Computed values

r2SCAN+SOC gives O (space group P4_2/mnm, No. 136) (under 4.5 GPa pressure) a largest spin moment on one atom of 0.831 μB and a largest orbital moment on one atom, in size of 0.001 μB.

SCAN+rVV10 gives NiWO4 (space group P2/c, No. 13) (remark: not the ground state) a largest spin moment on one atom of 1.689 μB. In experiments on it, the ordered moment is 2.25 μB (for Ni, by neutron diffraction, on a single crystal).